Within r2SCAN, Pt11Ga5 (space group P2/m, #10) is found to have a states at the Fermi level per eV per atom of its element (Pt 5d) of 0.49, a states at the Fermi level per eV per atom of its element (Ga 4s) of 0.041 and a states at the Fermi level per eV per atom of its element (Ga 4p) of 0.067.
Holes in LaBiOSe2 (space group P4/nmm, #129) was studied in HSE06 + spin-orbit coupling, where its Seebeck coefficient at 900 K (doping 1e+18 per cm³) equals -64 μV/K, its Seebeck coefficient at 900 K (doping 1e+19 per cm³) equals 128 μV/K, its Seebeck coefficient at 900 K (doping 1e+20 per cm³) equals 216 μV/K and its Seebeck coefficient at 900 K (doping 1e+21 per cm³) equals 113 μV/K.
Experimentally, CrSi (P213) has a volume of 12.33 Å³/atom (diffraction). FeSi-type chromium monosilicide was studied in r2SCAN+rVV10, where its volume equals 12.2 Å³/atom.
Al4SbAs3 (space group P-43m, #215) was studied in r2SCAN+rVV10, where its bulk modulus equals 71 GPa.